First-principles data

I41/amd Sn(110) on P-4m2 Si3Ge(210) [diamond structure (310)]; r²SCAN+rVV10 (remark: this method failed a lab check: work of separation); work of separation 1.58 J/m²
MgCdS₂ (magnesium cadmium sulfide) (space group Cm); hybrid DFT (HSE06); volume 24.1 Å³/atom
Cs3Rb4KCl8 (space group R-3m); r²SCAN+rVV10; quadrupole coupling size (K) 0.696 MHz; highest NQR line (K) 0.348 MHz
Fe-Ni-Rh compound FeNi₂Rh (space group P4/mmm); DFT (r2SCAN) (remark: metallic, and in good metals electrons carry most of the heat); bulk over shear modulus 2.11; longitudinal sound speed 6.07 km/s; transverse sound speed 3.27 km/s; mean sound speed 3.65 km/s; Debye temperature 476 K; minimum lattice thermal conductivity 1.3 W/(m K)
Ag-Al compound Ag₃Al₅ (space group P4mm), lead on the aluminum site (site 5 of 5), 1-in-20 replacement; r²SCAN+rVV10; substitution energy 1.47 eV
4H-SiC (0001̄) with a Hf₂Ga overlayer; r²SCAN with HSE06 band edges (remark: this method failed its lab check); electron barrier 0.38 eV; hole barrier 2.76 eV
CaAg2O4 (space group I41/a), Ag vacancy; r²SCAN with HSE06 band edges; zero phonon line (electron capture at charge +2) 1.30 eV; relaxation energy (electron capture at charge +2) 0.64 eV; mean phonon energy (electron capture at charge +2) 22 meV; lower bound on the Huang Rhys factor (electron capture at charge +2) 29.7; classical barrier to nonradiative capture (electron capture at charge +2) 0.17 eV; emission peak if radiative (electron capture at charge +2) 0.66 eV
low cristobalite (silica); Tersoff (force field); volume 15.3 Å³/atom; vs lab value: volume 14.27 Å³/atom (296 K, diffraction)
SrPdZnSi2 (space group I-4m2); DFT (r2SCAN); field gradient Vzz (Si) 1.02 ×10²¹ V/m²; field gradient's asymmetry (Si) 0.05
InSnTe (indium tin telluride) (space group R3̄m); r²SCAN+rVV10 (remark: without LO-TO splitting); highest zone-center phonon frequency 203 cm-1
AgCdMnCl₆ (silver cadmium manganese chloride) (space group P3̄1c); hybrid DFT (HSE06); sizes of the largest moments within atomic spheres (Mn) 4.18 μB; sizes of the largest moments within atomic spheres (Ag) 0.17 μB
SrAu₂F₈ (strontium gold fluoride) (space group Pnnm); DFT (r2SCAN); field gradient Vzz (Sr) 3.61 ×10²¹ V/m²; field gradient's asymmetry (Sr) 0.20; quadrupole coupling size (Sr) 26.6 MHz; highest NQR line (Sr) 4.43 MHz
Sc₄AsS₂ (space group Cmcm); DFT (r2SCAN); ratio of the second-greatest to the greatest of the three principal plasma energies 0.97; share of sunlight that a flat surface absorbs 50 %; transmittance of daylight through a film 200 nm thick 0.00 %; plasmonic quality −ε1/ε2 at 555 nm 0.00; reflectance at 555 nm 42 %; contrast of the reflectance between polarisations at 555 nm 5 points
Pt2PdGa (space group Fmmm); DFT (r2SCAN); electrons per atom (filled shells, Pt 5d) 9.0; band centre from the Fermi level (filled shells, Pt 5d) -3.12 eV; electrons per atom (filled shells, Pd 4d) 9.2; band centre from the Fermi level (filled shells, Pd 4d) -2.98 eV; electrons per atom (filled shells, Ga 4s) 1.2; band centre from the Fermi level (filled shells, Ga 4s) -7.03 eV
GaNbF₆ (gallium niobium fluoride) (space group P312); DFT (r2SCAN); volume 17.7 Å³/atom
barium dititanate (space group C2); DFT (r2SCAN) (remark: signs depend on the cell's orientation); Pockels coefficient (r43) -10.6 pm/V; Pockels coefficient (r22) -9.73 pm/V; Pockels coefficient (r61) -3.53 pm/V; Pockels coefficient (r41) -2.86 pm/V; Pockels coefficient (r12) -2.84 pm/V; Pockels coefficient (r32) -2.61 pm/V
Zr₃Si₅C₈ (space group P3m1); hybrid DFT (HSE06); calculated smallest direct gap 0.761 eV
Li₃V₅O₁₀ (lithium vanadium oxide) (space group P1̄); r²SCAN+U; mean Bader basin volume (Li) 3.0 Å³; mean Bader basin volume (V) 7.6 Å³; mean Bader basin volume (O) 13.4 Å³
Ni-Al compound Ni₃Al₂ (space group P1̄); DFT (r2SCAN); formation energy -0.53 eV/atom
Hf₂CoB₂ (hafnium cobalt boride) (space group P4/mbm); DFT (r2SCAN); wavelength (dip in reflectance) 630 nm; reflectance (dip in reflectance) 44 %
kotoite (magnesium orthoborate); DFT (r2SCAN); cohesive energy 6.03 eV per atom
La₂Ir₄GeP₃ (space group P4̄m2); DFT (r2SCAN); field gradient Vzz (La) -3.60 ×10²¹ V/m²; field gradient's asymmetry (La) 0.77; quadrupole coupling size (La) 17.9 MHz; highest NQR line (La) 3.60 MHz; field gradient Vzz (Ge) -8.24 ×10²¹ V/m²; field gradient's asymmetry (Ge) 0.00
TiNi10B3 (space group Fm-3m); DFT (r2SCAN); mean Bader charge (Ti) 1.52 e; mean Bader charge (Ni) -0.06 e; mean Bader charge (B) -0.31 e
PtWCl₆ (platinum tungsten chloride) (space group R3̄); r²SCAN+rVV10; density 5.27 g/cm³; energy above competing phases 112 meV/atom; cohesive energy 3.67 eV/atom
Zr-Ni-Au-In compound ZrNiAuIn (space group F4̄3m); DFT (r2SCAN); reflectance (450 nm) 47 %; reflectance (550 nm) 46 %; reflectance (633 nm) 42 %; reflectance (650 nm) 43 %
ζ′-Au₅Sn; r²SCAN+rVV10; volume 18.1 Å³/atom; vs lab value: volume 17.88 Å³/atom (diffraction)
Ca-Ce-Pt compound CaCePt₄ (space group F4̄3m); DFT (r2SCAN); field gradient Vzz (Ca) -0.01 ×10²¹ V/m²
Rb₂NiMnBr₆ (rubidium nickel manganese bromide) (space group Fm3̄m); r²SCAN+U+rVV10 shifted to the HSE06 gap; refractive index at long wavelengths 1.96; electronic permittivity 3.83; refractive index at 589 nm 2.05; onset of direct absorption at 1 per μm 3.08 eV; calculated onset above band gap 0.50 eV; onset of direct absorption at 10 per μm 3.16 eV
indium tantalate (space group C2/m), evaluated at temperature T = 600 K; DFT (r2SCAN); cubic forces at classical thermal displacements percent of harmonic 20; four phonon percent of heat carrying phonons scattering 13; tunnelling percent of conductivity 15
Y₅C (yttrium carbide) (space group R3̄m), +1.2% uniaxial strain parallel to [11̄00]; DFT (r2SCAN); mean transverse strain -0.282 %
KCoO₂ (potassium cobalt oxide) (space group P4/nmm); r²SCAN+rVV10 (remark: not the ground state); largest spin moment on one atom 2.800 μB
amorphous 52.6SiO₂·33.1GeO₂·7.4Al₂O₃·6.9B₂O₃; r²SCAN+rVV10 (remark: a learned potential made the glass; this method failed its lab check; its conductivities tend to be low); Allen-Feldman thermal conductivity at 300 K 0.721 W/(m K); thermal diffusivity at 300 K 0.403 mm²/s